Q: What does r²SCAN+rVV10 give for ScCdIn₂ (P4/mmm)?
A: The G is 43 GPa and the tensile modulus is 108 GPa.

Task: estimate the r²SCAN result for PtGe (P6₃/mmc).
Answer: atomic volume 17 Å3/atom
In the lab, PtGe (Pnma) shows a volume of 16.08 Å³/atom (diffraction).

Q: What does r²SCAN give for neutral interstitial C (Cᵢ) in HfZn₈ (I4/mmm) (supercell of 27 atoms)?
A: The DOS within ~0.4 eV of EF is 0.303 states/eV per atom.

Q: What does r²SCAN+rVV10 give for C8H12BrN3O3S (P21)?
A: The electron occupation of the 2p subshell per carbon atom is 2.5, the barycentre of the filled part of the C 2p band referenced to the valence band edge Ev is -6.06 eV, the electron occupation of the 1s subshell per hydrogen atom is 0.6, the barycentre of the filled part of the H 1s band referenced to the valence band edge Ev is -6.44 eV, the electron occupation of the 2p subshell per oxygen atom is 4.6 and the barycentre of the filled part of the O 2p band referenced to the valence band edge Ev is -4.08 eV.

Q: What does r²SCAN+rVV10 give for a tetragonal SnO(001)/cubic NaCl(100) junction, fit 2?
A: The ideal work of separation is 0.174 J/m², the minimum distance across the interface d_min is 3.66 Å and the interfacial dipole is 0.0478 eV.

Q: What does r²SCAN give for Zr3PdAl3Si2 (P-62m)?
A: The zz component of the Si electric-field-gradient tensor in its principal axis system is -2.51 ×10²¹ V/m² and the EFG asymmetry parameter η at the Si site is 0.00.

Task: estimate the r²SCAN result for Ca8N4Se (F-43m).
Answer: average on-site force constant of Ca 107 N/m, average on-site force constant of N 102 N/m and average on-site force constant of Se 108 N/m

Q: What does r²SCAN give for NaAlH₂ (Cmcm)?
A: The calculated lowest direct band-gap energy E_dir is 0.918 eV.